First-principles data

r²SCAN+rVV10 predicts that ZnSn2Se4 [C2] has a theoretical lowest direct bandgap including spin-orbit interaction of 0.86 eV.
r²SCAN predicts that IrBaNaF₆ [P312] has a theoretical lowest direct bandgap including spin-orbit interaction of 2.73 eV.
r²SCAN predicts that AuMgLaP₂ [P3m1] has a theoretical lowest direct bandgap including spin-orbit interaction of 1.08 eV.
r²SCAN gives Bi₃O₄F [C2/c] a theoretical lowest direct bandgap including spin-orbit interaction of 2.70 eV.
r²SCAN predicts that KYHg2F8 [Pmmm] has a theoretical lowest direct bandgap including spin-orbit interaction of 2.68 eV.
r²SCAN gives IrPTe [Pbca] a theoretical lowest direct bandgap including spin-orbit interaction of 1.12 eV.
r²SCAN+rVV10 gives ordered CdTe₀.₇₅Se₀.₂₅ [P4̄3m] a theoretical lowest direct bandgap including spin-orbit interaction of 0.79 eV.
r²SCAN gives CdRhIO6 [P-31c] a theoretical lowest direct bandgap including spin-orbit interaction of 1.37 eV.
r²SCAN gives TiPbO₄ [I4₁md] a theoretical lowest direct bandgap including spin-orbit interaction of 1.54 eV.
r²SCAN gives AgTeF5 [C2/c] a theoretical lowest direct bandgap including spin-orbit interaction of 1.46 eV.
r²SCAN gives CdRa₃Si₂O₈ [P3̄m1] a theoretical lowest direct bandgap including spin-orbit interaction of 4.10 eV.
r²SCAN+rVV10 gives Li3PaI2Cl6 [C2/m] a theoretical lowest direct bandgap including spin-orbit interaction of 0.76 eV.
r²SCAN+rVV10 gives Na2TlAg3Cl6 [C2/m] a theoretical lowest direct bandgap including spin-orbit interaction of 3.05 eV.
r²SCAN gives Na5TlSn3 [P21/c] a theoretical lowest direct bandgap including spin-orbit interaction of 0.53 eV.
r²SCAN+rVV10 gives Sn₂YCsCl₈ [P1̄] a theoretical lowest direct bandgap including spin-orbit interaction of 3.55 eV.
r²SCAN+rVV10 gives Ga₂Te₂Se [Cc] a theoretical lowest direct bandgap including spin-orbit interaction of 1.29 eV. Experimentally, Ga2Te2Se (defect zincblende, vacancies without long-range order, F-43m) has a band gap of 1.27 eV (optical transmission and reflectance).
r²SCAN predicts that HfBa₂O₂S₂ [I4/mmm] has a theoretical lowest direct bandgap including spin-orbit interaction of 2.85 eV.
r²SCAN+rVV10 gives NaHI₂ [Pnma] a theoretical lowest direct bandgap including spin-orbit interaction of 3.98 eV.
r²SCAN+rVV10 predicts that K₂SnCl₄ (potassium tetrachlorostannate(II)) [Cmmm] has a theoretical lowest direct bandgap including spin-orbit interaction of 3.48 eV.
r²SCAN gives Au₃K₄I [R3̄m] a theoretical lowest direct bandgap including spin-orbit interaction of 2.12 eV.
r²SCAN+rVV10 gives MoTeS [R3m] a theoretical lowest direct bandgap including spin-orbit interaction of 1.38 eV.
r²SCAN predicts that OsNa₅O₄N [Cmcm] has a theoretical lowest direct bandgap including spin-orbit interaction of 1.33 eV.
r²SCAN+rVV10 gives CaAgBiCl6 [P-31c] a theoretical lowest direct bandgap including spin-orbit interaction of 2.69 eV.
r²SCAN+rVV10 predicts that C₂₀H₁₂Cl₂HgN₂ [P2/c] has a theoretical lowest direct bandgap including spin-orbit interaction of 2.28 eV.